Calculations on the (11-20) surface of ZnLa₃N (space group R-3c, No. 167) (14.1 Å film) with DFT (PBEsol) yield a work function of 2.29 eV. With r2SCAN meta-GGA, we obtain for ordered Cd₀.₅Zn₀.₅Se₀.₅Te₀.₅ (space group P3m1, No. 156) (-1.5% biaxial strain in the (0001) plane) a lowest optical phonon at the zone centre (negative if imaginary) of 23.21 cm⁻¹. With r2SCAN meta-GGA, we obtain for Sn₂AlCu (space group Cmmm, No. 65) a net moment of 0.00 μB/atom. Calculations on the InGaAs₂(112) [P-4m2] [zincblende (110)]/CaMg₂N₂(10-11) [P-3m1] interface with r2SCAN+rVV10 yield a work of separation of 0.61 J/m², a shortest distance across of 2.02 Å and an interface dipole of 1.61 eV. Calculations on ordered K₀.₅Na₀.₅LiTe (space group P4mm, No. 99) with DFT (PBEsol) yield a volume of 26.9 Å³/atom. Calculations on n-type conduction in BeHg₃Te₄ (space group P-43m, No. 215) with r2SCAN + SOC (remark: The undoped crystal's own electrons and holes change the coefficient by 10 μV/K or more up to 10¹⁸ per cm³ at 600 K and up to 10¹⁸ at 900 K, and the second set's often at heavier doping and lower temperature too. Those values hang on the gap, and on giving electrons and holes the same relaxation time. r2SCAN usually makes a gap too narrow. HSE06 gives these bands a gap of 0.63 eV) yield a Seebeck coefficient at 600 K (doping 1e+18 per cm³) of -189 μV/K and a Seebeck coefficient at 600 K (doping 1e+19 per cm³) of -88 μV/K. Calculations on ordered Ba₀.₆Sr₀.₄TiO₃ (space group C2/m, No. 12) with DFT-LDA yield a calculated least direct gap of 1.96 eV. In the lab, Ba0.6Sr0.4TiO3 (alloy, Pm-3m) shows a smallest direct gap of 3.55 eV (film, optical transmission). Calculations on ordered In₀.₁₂₅Ga₀.₆₂₅Al₀.₂₅P₀.₂₅As₀.₇₅ (space group Fmm2, No. 42) (-4.5% biaxial strain in the (001) plane, other dimensions held) with DFT (PBEsol) yield a hole mass (harmonic mean over directions) of 0.179 m_e, an energy relative to the unstrained cell of 52.72 meV/atom and a mean in-plane stress, positive in tension of -8.992 GPa.